Simulation summary

compound & symmetry & functional & remark & result & measured \\
\hline
Magnéli phase V$_{6}$O$_{11}$ & - & r2SCAN+U & - & largest atom-resolved magnetic moment 1.40 μB; magnetization 0.54 T; lowest energy among non-FM spin configurations, referenced to FM 5 meV per magnetic atom & - \\
MnMgTe$_{2}$ & I$\bar{4}$2d & DFT-r2SCAN & - & largest atom-resolved magnetic moment 4.38 μB; magnetization 0.00 T; lowest energy among non-FM spin configurations, referenced to FM -52 meV per magnetic atom & - \\
CaNiIn2O5 & Cmcm & r2SCAN+U & - & largest atom-resolved magnetic moment 1.65 μB; magnetization 0.00 T; lowest energy among non-FM spin configurations, referenced to FM -25 meV per magnetic atom & - \\
Mo$_{4}$Gd$_{2}$O$_{15}$ & P$\bar{1}$ & r2SCAN+U & the magnetic order is undecided & largest atom-resolved magnetic moment 6.88 μB; magnetization 0.00 T; lowest energy among non-FM spin configurations, referenced to FM 0.0 meV per magnetic atom & - \\
MnCoKTe$_{2}$ & Cc & DFT-r2SCAN & the magnetic order is undecided & largest atom-resolved magnetic moment 4.15 μB; magnetization 0.00 T & - \\
CoZrSi & P4/nmm & DFT-r2SCAN & the magnetic order is undecided & largest atom-resolved magnetic moment 0.44 μB; magnetization 0.00 T; abs(P(E$_{F}$)) 0.00 %; lowest energy among non-FM spin configurations, referenced to FM -0.9 meV per magnetic atom & - \\
Ga$_{3}$Fe$_{13}$ & Amm2 & DFT-r2SCAN & - & largest atom-resolved magnetic moment 2.79 μB; magnetization 2.03 T; abs(P(E$_{F}$)) 43 %; lowest energy among non-FM spin configurations, referenced to FM 108 meV per magnetic atom & - \\
ordered Ba$_{0.25}$Sr$_{0.25}$Ca$_{0.5}$ReO$_{3}$ & P4$_{2}$mc & DFT-HSE06 & - & largest atom-resolved magnetic moment 1.31 μB; magnetization 0.00 T; lowest energy among non-FM spin configurations, referenced to FM -378 meV per magnetic atom & - \\
Pd$_{4}$IrOsMn$_{4}$ & Amm2 & DFT-r2SCAN & the magnetic order is undecided & largest atom-resolved magnetic moment 3.87 μB; magnetization 0.06 T; abs(P(E$_{F}$)) 18 %; lowest energy among non-FM spin configurations, referenced to FM -197 meV per magnetic atom & - \\
HfFeNiO$_{5}$ & P2$_{1}$/c & r2SCAN+U & - & largest atom-resolved magnetic moment 3.83 μB; magnetization 0.00 T; lowest energy among non-FM spin configurations, referenced to FM -62 meV per magnetic atom & - \\
CoV$_{8}$ & I4/mmm & DFT-r2SCAN & - & largest atom-resolved magnetic moment 1.08 μB; magnetization 0.05 T; abs(P(E$_{F}$)) 14 %; lowest energy among non-FM spin configurations, referenced to FM 21 meV per magnetic atom & - \\
In$_{3}$GdO$_{6}$ & Pca2$_{1}$ & DFT-r2SCAN & the magnetic order is undecided & largest atom-resolved magnetic moment 6.84 μB; magnetization 0.00 T; lowest energy among non-FM spin configurations, referenced to FM -1 meV per magnetic atom & - \\
Mn7C & I4/mmm & DFT-r2SCAN & the magnetic order is undecided & largest atom-resolved magnetic moment 3.84 μB; magnetization 0.38 T; abs(P(E$_{F}$)) 27 % & - \\
Ruddlesden-Popper dicalcium manganate & I4$_{1}$/acd & DFT-r2SCAN & - & largest atom-resolved magnetic moment 2.38 μB; magnetization 0.00 T; lowest energy among non-FM spin configurations, referenced to FM -48 meV per magnetic atom & ordered moment = 2.6 μB (for Mn, 1.5 K, neutron powder diffraction) \\
NpTl$_{4}$O$_{5}$ & I4/m & r2SCAN+rVV10 & - & largest atom-resolved magnetic moment 1.00 μB; magnetization 0.00 T; lowest energy among non-FM spin configurations, referenced to FM -4 meV per magnetic atom & - \\
Ta$_{2}$Mn$_{4}$O$_{9}$ & P$\bar{3}$c1 & DFT-r2SCAN & - & largest atom-resolved magnetic moment 4.14 μB; magnetization 0.00 T; lowest energy among non-FM spin configurations, referenced to FM -66 meV per magnetic atom & ordered moment = 4.8 μB (trigonal corundum-derived, for Mn, 1 K, powder neutron diffraction) \\
Ba2HfNbTe6 & P21/c & DFT-r2SCAN & the magnetic order is undecided & largest atom-resolved magnetic moment 0.86 μB; magnetization 0.04 T; abs(P(E$_{F}$)) 65 %; lowest energy among non-FM spin configurations, referenced to FM 1 meV per magnetic atom & - \\
beta-MnO2 & P42/mnm & DFT-r2SCAN & - & largest atom-resolved magnetic moment 2.39 μB; magnetization 0.00 T; lowest energy among non-FM spin configurations, referenced to FM -59 meV per magnetic atom & ordered moment = 2.34 μB (for Mn) \\
silver(II) sulfate & Pnma & DFT-r2SCAN & - & largest atom-resolved magnetic moment 0.40 μB; magnetization 0.00 T; lowest energy among non-FM spin configurations, referenced to FM -57 meV per magnetic atom & - \\
Tm2V2O7 & Fd-3m & DFT-HSE06 & 4f moments left out & largest atom-resolved magnetic moment 0.82 μB; magnetization 0.19 T; lowest energy among non-FM spin configurations, referenced to FM 5 meV per magnetic atom & - \\
VMn$_{2}$Ge & Fm$\bar{3}$m & DFT-r2SCAN & - & largest atom-resolved magnetic moment 3.48 μB; magnetization 1.03 T; abs(P(E$_{F}$)) 46 % & - \\
Mn$_{4}$Ti$_{5}$ & C2/m & DFT-r2SCAN & - & largest atom-resolved magnetic moment 3.01 μB; magnetization 0.00 T; abs(P(E$_{F}$)) 0.00 % & - \\
V$_{7}$CrSi$_{3}$BO$_{16}$ & R3m & DFT-r2SCAN & - & largest atom-resolved magnetic moment 2.05 μB; magnetization 0.00 T; lowest energy among non-FM spin configurations, referenced to FM -412 meV per magnetic atom & - \\
Cu$_{2}$NaO$_{2}$ & Pnma & DFT-r2SCAN & - & largest atom-resolved magnetic moment 0.60 μB; magnetization 0.00 T; lowest energy among non-FM spin configurations, referenced to FM -5 meV per magnetic atom & ordered moment = 0.56 μB (orthorhombic, powder, for Cu, neutron diffraction) \\